First-principles data

monoclinic HfCr2S4 [C2/m] by DFT-r2SCAN -> E_form -1.2 eV per atom
Fm-3m Rb2S(110) on F-43m BN(110) by r2SCAN+rVV10 with HSE06 band edges -> VBM of Rb2S relative to BN 1.89 eV, CBM of Rb2S relative to BN -0.94 eV
monoclinic IrFeCaC2 [Cm] by DFT-r2SCAN -> single-crystal elastic constant C46 -40.6 GPa
Bi2Pd [Fm-3m] by DFT-r2SCAN -> density of states within about 0.4 eV of the Fermi energy 0.372 states/eV per atom
monoclinic yttrium oxide fluoride (YOF) [P21/c], (11-1) slab, outermost layer F, subsurface O, from the bulk band edges by DFT-HSE06 -> E_vac − E_CBM 0.6 eV
monoclinic Cu8AgNiPt2 [P2/m] by MACE-MPA-0 (machine-learned potential) (remark: without LO-TO splitting) -> ω_max(Γ) 230 cm^-1
monoclinic B2S2O9 [C2], +1.5% biaxial strain in the (001) plane by HSE06+D3 -> computed lowest direct band-gap energy E_dir 9.404 eV, hole eff. mass (directional harmonic avg.) 2.593 mₑ, strain energy 2.167 meV/atom, half-trace of the in-plane stress tensor (compression negative) 2.514 GPa
orthorhombic BiZnMg14 [Amm2] by DFT-r2SCAN -> absorption cross section per unit volume of a small sphere in water from 400 to 700 nm 6.0 μm²/μm³, absorption cross section per unit volume of a small sphere in water from 700 to 1350 nm 1.4 μm²/μm³
CH4 [I-43m], at 1 GPa by HSE06+D3 (remark: doubtful: two programs disagree under rVV10) -> mean atomic volume 8 A^3/atom
tetragonal MoWErNaO8 [I-4] by DFT-r2SCAN -> mean atomic volume 12 A^3/atom
orthorhombic bismuth orthoniobate (BiNbO4) [Pbcn] by DFT-r2SCAN (remark: with spin-orbit coupling) -> energy relative to the most stable decomposition products 36 meV/atom
rhombohedral MoAg3O3F3 [R3] by DFT-r2SCAN -> largest electro-optic tensor element r_ij 6.87 pm/V, maximum electro-optic figure of merit n³r 48.1 pm/V, max. EO figure of merit n³r/ε_r (ε_r parallel to the field) 2.95 pm/V
Ca2Ir3PdGe4 [P-4m2] by DFT-r2SCAN -> (ρλ)_max (worst transport axis) 29.0 ×10⁻¹⁶ Ω m²
BaMgMoO5 [P-1] by DFT-r2SCAN -> mean atomic volume 16 A^3/atom
orthorhombic Zn10CaSr [Pmmm] by DFT-r2SCAN -> CIE 1976 lightness 84, CIE 1976 a* coordinate -2, CIELAB yellow-blue coordinate b* -2, CIELAB chroma 3
monoclinic ZnAuNi [P21/m] by DFT-r2SCAN -> E_form -0.1 eV per atom
amorphous Si77Al15Na8 oxide by r2SCAN+rVV10 (remark: a learned potential made the glass; the cells have voids) -> mean Born effective charge of aluminum 2.64 e, mean Born effective charge of sodium 1.11 e, mean Born effective charge of oxygen -1.61 e, mean Born effective charge of silicon 3.13 e
ZrSiSb2 [Pm] by DFT-r2SCAN -> plasma frequency ω_p 1.09 eV, r.m.s. Fermi speed 5.04 ×10⁵ m/s, figure of merit ρ_0λ 224 ×10⁻¹⁶ Ω m², lowest plasma frequency ω_p 0.70 eV, highest plasma frequency ω_p in any direction 1.40 eV, product of bulk resistivity and mean free path (ρ_0λ) along the optimal axis 150 ×10⁻¹⁶ Ω m²
cubic Mg3NSb [Pm-3m], at 2 GPa by DFT-r2SCAN (remark: without LO-TO splitting) -> ω_max(Γ) 483 cm^-1
orthorhombic AlGaSr2Se5 [Cmc21], Ga on the Sr site, site 4a at 0 0.12 0.38 by r2SCAN+rVV10 with HSE06 band edges (remark: further charges may be stable) -> (+/−) charge transition level above the VBM 1.10 eV, (+/−) charge transition level below the CBM 1.17 eV
hexagonal PdTiGe [P-62m] by DFT-HSE06 -> mean atomic volume 15 A^3/atom [observed: volume 15.52 Å³/atom (293 K, diffraction)]
Y2C(0001) [R-3m]/ZrO2(111) [Fm-3m] stack by r2SCAN+rVV10 -> shortest nearest-neighbor distance across the interface 2.59 Å, interface dipole barrier 0.79 eV
ZrRu(111) [Pm-3m]/WSi2(110) [I4/mmm] stack by r2SCAN+rVV10 -> work of separation per unit area 4.90 J/m2, shortest nearest-neighbor distance across the interface 2.37 Å, work function of ZrRu minus that of WSi2 -0.25 eV
low-temperature Ru2Ge3, S interstitial by DFT-r2SCAN -> binding energy (BE) of one additional S atom -3.55 eV, change in cell volume induced by one extra sulfur atom 21.5 Å³, change in total magnetization of the cell upon insertion of one S atom 0.00 Bohr magnetons
monoclinic tungsten diarsenide (WAs2) [C2/m], Fe substituting for W, 1 in 12 by DFT-r2SCAN -> unit cell dimension a 9.053 Å, unit-cell parameter b 3.363 Å, lattice parameter c 7.671 Å, average bond length at the dopant site (11 nearest neighbors) 2.799 Å, volumetric strain based on volume per atom -0.610 %
monoclinic BiInS2 [C2/m], (010) slab, 5.6 Å film by DFT-r2SCAN -> surface energy γ 0.4 J/m2
monoclinic Ag2PtNiO4 [P2/m], +3% uniaxial strain along [010], other dimensions held by PET-OMat-S (machine-learned potential) -> softest optical mode frequency at q = 0 (negative if unstable) 10.89 cm^-1
hexagonal CuSb [P63/mmc] by DFT-r2SCAN -> CIE 1976 lightness 91, CIE 1976 a* coordinate 0.00, CIELAB yellow-blue coordinate b* 5, CIELAB chroma 5
Fe(100) [Im-3m]/Sr3P4(110) [Fdd2] stack by r2SCAN+rVV10 -> shortest nearest-neighbor distance across the interface 2.33 Å, interface dipole barrier 0.631 eV
tetragonal Sr2TeF2 [I4/mmm], Eu substituting for Sr by r2SCAN with HSE06 band edges -> unpaired electron number in the q = +1 state 6, unpaired electron number in the q = 0 state 7
orthorhombic PtCa4 [Cmce] by r2SCAN+rVV10 -> E_form -0.5 eV per atom
rhombohedral WScN3 [R3c] by DFT-PBEsol -> electron band mass 0.56 mₑ